First-principles data

La2Pt3Zn6 [P-62m, No. 189] by DFT-r2SCAN => σ_abs/V for a small spherical nanoparticle in water at λ = 400–700 nm 20 μm²/μm³, σ_abs/V for a small spherical nanoparticle in water at λ = 700–1350 nm 4.1 μm²/μm³
Hf2ON2 [P1, No. 1] by r²SCAN + spin-orbit coupling => SOC-corrected r2SCAN band gap 2.47 eV
BaCa5Te6 [C2/m, No. 12], I_{Te}, Wyckoff 8j, x = 0.24, y = 0.33, z = 0.74 by r²SCAN+rVV10 with HSE06 band edges (remark: further charges may be stable) => donor ionization energy (1+/0) 0.04 eV
KLi6BiO6 [R-3m, No. 166], mobile holes (h⁺) by r²SCAN + spin-orbit coupling => Seebeck coefficient S at T = 300 K and doping concentration 1e+18 cm⁻³ 744 uV/K, Seebeck coefficient S at T = 300 K and doping concentration 1e+19 cm⁻³ 546 uV/K, Seebeck coefficient S at T = 300 K and doping concentration 1e+20 cm⁻³ 349 uV/K, Seebeck coefficient S at T = 300 K and doping concentration 1e+21 cm⁻³ 159 uV/K
Li2Sn2Se3 [C2/m, No. 12] by r²SCAN+rVV10 => atomic volume 23.8 Å^3/atom
RbMg4Sb2As [P4/mmm, No. 123] by r²SCAN + spin-orbit coupling => SOC-corrected r2SCAN band gap 1.12 eV
AgIrF5 [C2/c] by r²SCAN shifted to the HSE06 gap => n at 589 nm along the indicatrix axis 14° from the crystallographic c axis 1.94, refractive index at 589 nm for light polarized at 12° to a 2.28, b-axis refractive index at 589 nm 2.81
lead formate (C2H2O4Pb) [P212121, No. 19] by r²SCAN+rVV10 => average on-site force constant of Pb 88 N/m, average on-site force constant of H 216 N/m, average on-site force constant of C 902 N/m, average on-site force constant of O 397 N/m
ordered In0.25Al0.75N [Cm, No. 8], Va_{In}, Δμ from equilibrium with the host's decomposition products by r²SCAN with HSE06 band edges => defect formation enthalpy with the Fermi energy at midgap 5.60 eV
CaNiSn4 [Cmcm, No. 63] by DFT-r2SCAN => average Bader charge of Ca 1.35 e, average Bader charge of Ni -0.51 e, average Bader charge of Sn -0.21 e
F-43m CdS(100) on P-4m2 InGaP2(001) [zincblende (100)], fit 4 by r²SCAN+rVV10 with dielectric-dependent hybrid r²SCAN band edges (remark: not checked against measurements) => ΔEv (film relative to the substrate) -1.02 eV, ΔEc (film relative to the substrate) -0.31 eV
SrAuZn2Al [Imm2, No. 44], (112) face, Au-terminated, with SrZnAl beneath by DFT-r2SCAN => work function 3.48 eV
LiCm2HO3 [Immm, No. 71] by DFT-r2SCAN => maximum integrated spin magnetization within an atomic sphere 6.38 μ_B
La5Si3N9 [Cmce], (001) surface, ending in half a plane of La2N4 over Si, from the bulk band edges by DFT-HSE06 => valence band maximum below the vacuum level 4.51 eV
CdHf(BO3)2 [R-3, No. 148] by DFT-r2SCAN => energy above the ground-state hull 0.0 meV atom⁻¹, crystal binding energy relative to isolated atoms 6.42 eV/atom, D_calc 6.24 g/cm3, SOC-corrected formation energy -2.734 eV/atom
Ba2CuAuN [P4/mmm, No. 123] by r²SCAN+rVV10 => barium electric field gradient (Vzz) -29.4 ×10²¹ V/m², asymmetry parameter of the electric field gradient at Ba 0.47, magnitude of the Ba quadrupole coupling constant 168 MHz, highest pure quadrupole resonance frequency of barium 86.8 MHz, copper electric field gradient (Vzz) -8.63 ×10²¹ V/m², asymmetry parameter of the electric field gradient at Cu 0.00
Sc5GaN6 [Cm, No. 8] by DFT-PBEsol => bulk elastic modulus 152 GPa
Y10Ge3Bi3 [P-62m, No. 189] by DFT-r2SCAN => resistivity–mean free path product along the worst axis 32.3 ×10⁻¹⁶ Ω m²
La6Te3SeS2 [C2/m, No. 12], (010) face, 19.3 Å thick film by DFT-PBEsol => N(E) within ~0.2 eV of EF 0.595 states/eV per atom
Li2RaPbSe4 [I-42m, No. 121], lattice fixed to that of Li2RaGeSe4 by r²SCAN+SOC => theoretical VBM–CBM gap 1.05 eV
Ba3V2S7 [P63, No. 173] by r²SCAN+rVV10 => theoretical VBM–CBM gap 0.27 eV
ZrSe5 [Cmcm, No. 63], uniaxial strain ∥ [001]: -1.6% by r²SCAN+D3(BJ) => energy difference ΔE with respect to the unstrained lattice 1.565 meV atom⁻¹, uniaxial stress (tension positive) -1.212 GPa
SrCaO2 [P-3m1] by MACE-MPA-0 (machine-learned potential) => configurational energy relative to the ordered P-3m1 structure containing 25% unlike pairs -0.497 meV atom⁻¹
B35 iron germanide by DFT-r2SCAN => atomic volume 14.7 Å^3/atom [observed: FeGe (P213): volume 12.89 Å³/atom (diffraction)]
RbZnScBr6 [P312, No. 149] by DFT-PBEsol (remark: doubtful) => hole effective mass (harmonic mean over directions) 1.729 m₀
Zr4CoGa3 [Pmm2, No. 25] by DFT-r2SCAN => shear modulus μ 61.5 GPa, E-modulus 158 GPa, Poisson's ratio 0.28, D_calc 7.06 g/cm3, bulk modulus B 121 GPa, Ranganathan–Ostoja-Starzewski anisotropy index 2.1
cesium cadmium nitrite (CsCd(NO2)3) [R3, No. 146], mobile holes (h⁺) by HSE06 + spin-orbit coupling => Seebeck coefficient S at T = 600 K and doping concentration 1e+18 cm⁻³ 766 uV/K, Seebeck coefficient S at T = 600 K and doping concentration 1e+19 cm⁻³ 568 uV/K, Seebeck coefficient S at T = 600 K and doping concentration 1e+20 cm⁻³ 370 uV/K, Seebeck coefficient S at T = 600 K and doping concentration 1e+21 cm⁻³ 171 uV/K
CuGa3As2Te2 [P-4m2], -0.5% biaxial strain in the (110) plane by PET-OMat-S+D3(BJ) (machine-learned potential) => lowest zone-center optical phonon frequency (negative if imaginary) 46.74 cm⁻¹
67.5HfO2–19.9Al2O3–12.6La2O3 glass (mol%) by r²SCAN with HSE06's shift (remark: a learned potential made the glass) => theoretical Tauc bandgap Eg 5.690 eV, index of refraction at 633 nm 1.978
C12H11BrN2O [P-1, No. 2] by r²SCAN+rVV10 => me* 5.60 m₀
Hf2RhGa2 [C2/m, No. 12] by DFT-r2SCAN => DOS at EF with SOC 0.47 per eV per atom
Sr2SbH [P4/nmm, No. 129] by Kwant, on bands from HSE06 with spin-orbit coupling (remark: for an indirect gap, without phonons) => tunnelling current at a reverse bias of 0.3 V -0.26 log₁₀ of A/cm²